Simulation summary

Q: What does TASK give for Ag2InGaTe4 (space group I-4) (at 8 GPa)?
A: The theoretical band gap is 1.5 eV.
In experiments on AgGa0.5In0.5Te2 (alloy, I-42d), the band gap is 1.16 eV (film, 295 K, optical absorption edge).

Task: estimate the DFT-r2SCAN result for Ag₆ZnSn (space group Amm2).
Answer: theoretical band gap 0.0 eV

Q: What does TASK give for K₂AgVS₄ (space group Fddd) (geometry from r2SCAN plus rVV10 nonlocal correlation)?
A: The theoretical band gap is 1.8 eV.

Task: estimate the DFT-HSE06 result for C19H14N4OS (space group P-1).
Answer: theoretical band gap 2.9 eV

Task: estimate the DFT-r2SCAN result for CeRhGa (space group Pnma).
Answer: theoretical band gap 0.0 eV

Task: estimate the DFT-r2SCAN result for Al₇C (space group R3̄) (spin polarization neglected).
Answer: theoretical band gap 0.0 eV

Task: estimate the r2SCAN+rVV10 result for Cs₃Ag₂I₂Br₃ (space group I4/mmm).
Answer: theoretical band gap 1.5 eV

Q: What does DFT (LDA) give for Cs₂SrCdBr₆ (space group Fm3̄m)?
A: The theoretical band gap is 2.6 eV.

Q: What does DFT-HSE06 give for K2PbCr2O8 (space group R-3m)?
A: The theoretical band gap is 3.6 eV.

Task: estimate the DFT-HSE06 result for RhPS (space group P2₁3).
Answer: theoretical band gap 2.2 eV

Task: estimate the r2SCAN+U result for Fr₃NpF₇ (space group Cm).
Answer: theoretical band gap 2.8 eV

Task: estimate the r2SCAN+rVV10 result for CrAsS₄ (space group C2/m).
Answer: theoretical band gap 0.3 eV

Task: estimate the HSE03 result for Li5HCl4 (space group I4/mmm).
Answer: theoretical band gap 5.6 eV

Q: What does DFT-r2SCAN give for Ce3Al (space group Pm-3m)?
A: The theoretical band gap is 0.0 eV.
When Ce3Al (α, Ni3Sn type, P63/mmc) is measured, the band gap is 0 eV (a metal, no gap).

Q: What does DFT-HSE06 give for ordered CsI₀.₂Br₀.₈ (space group I4/mmm)?
A: The theoretical band gap is 5.0 eV.

Q: What does DFT-HSE06 give for Sr₆AlFeO₂ (space group Fm3̄m) (-0.5% strain applied along the [111] axis)?
A: The theoretical band gap is 0.0 eV.

Task: estimate the HSE06+D3 result for CaAsS₃ (space group R3̄).
Answer: theoretical band gap 3.2 eV

Q: What does DFT-r2SCAN give for Li₁₀SiP₂S₁₂ (space group P4₂mc)?
A: The theoretical band gap is 2.8 eV.

Task: estimate the DFT-HSE06 result for GaAlB₂N₄ (space group R3m) ((0001) in-plane biaxial strain of -1%).
Answer: theoretical band gap 3.9 eV

Task: estimate the DFT-HSE06 result for CsYW₂O₈ (space group P3̄m1).
Answer: theoretical band gap 6.2 eV

Q: What does DFT-HSE06 give for TaWCo6 (space group P4/mmm)?
A: The theoretical band gap is 0.0 eV.

Q: What does DFT-HSE06 give for KVTeO₆ (space group P3̄1c)?
A: The theoretical band gap is 3.0 eV.

Q: What does DFT-HSE06 give for AgCrO₄ (space group P2₁/c)?
A: The theoretical band gap is 1.4 eV.

Q: What does DFT-HSE06 give for RbPtNpS3 (space group Cmcm)?
A: The theoretical band gap is 0.0 eV.